| Crystal | Symmetry | Theory | Result | expt. |
|---|---|---|---|---|
| ScAl₂SbTe₆ | #6 | r2SCAN+D3 | calculated density 5.12 g/cm^3; energy above the convex hull of competing phases 33 meV atom⁻¹ | - |
| ZrNi₂Al | #225 | DFT (PBEsol) | calculated density 7.043 g/cm^3; mean distance to the closest neighbouring atom 2.623 angstrom; a-axis length 6.057 angstrom; mean Al-site bond distance (CN = 8) 2.623 angstrom | a = 6.12 Å |
| LiAlMo2O8 | P-3m1 | r2SCAN meta-GGA | calculated density 3.88 g/cm^3; energy above the convex hull of competing phases 40 meV atom⁻¹; cohesive energy 5.65 eV per atom | LiAlMo2O8 (P-1): density = 3.81 g/cm³ (single crystal, X-ray density, X-ray diffraction) |
| ScZrTe4I | Pmm2 | r2SCAN+rVV10 | calculated density 5.39 g/cm^3; energy above the convex hull of competing phases 57 meV atom⁻¹; cohesive energy 4.13 eV per atom; electronic DOS g(EF) 0.11 per eV per atom | - |
| NaLu₂RuO₆ | #14 | r2SCAN meta-GGA | calculated density 8.00 g/cm^3; energy above the convex hull of competing phases 25 meV atom⁻¹; cohesive energy 5.92 eV per atom | - |
| NbTeSeBr2 | C2/m | r2SCAN+rVV10 | calculated density 5.54 g/cm^3; energy above the convex hull of competing phases 38 meV atom⁻¹; cohesive energy 3.79 eV per atom | - |
| Hf₂MoIn | #225 | r2SCAN meta-GGA | calculated density 11.97 g/cm^3; cohesive energy 5.34 eV per atom; electronic DOS g(EF) 0.52 per eV per atom | - |
| CrSiO4 | I41md | r2SCAN+U | calculated density 4.64 g/cm^3; energy above the convex hull of competing phases 109 meV atom⁻¹; electronic DOS g(EF) 0.04 per eV per atom | - |
| K₅AuAs₂ | #194 | DFT (PBE) | calculated density 3.17 g/cm^3; energy above the convex hull of competing phases -23 meV atom⁻¹; cohesive energy 2.12 eV per atom | - |
| samarium(III) oxyiodide (SmOI) | #166 | r2SCAN+rVV10 | calculated density 6.57 g/cm^3; energy above the convex hull of competing phases 99 meV atom⁻¹ | - |
| CsAgF₃ | #140 | r2SCAN meta-GGA | calculated density 5.53 g/cm^3; cohesive energy 3.32 eV per atom | - |
| Rb4NaTlO4 | P21212 | r2SCAN meta-GGA | calculated density 4.87 g/cm^3; cohesive energy 2.98 eV per atom | - |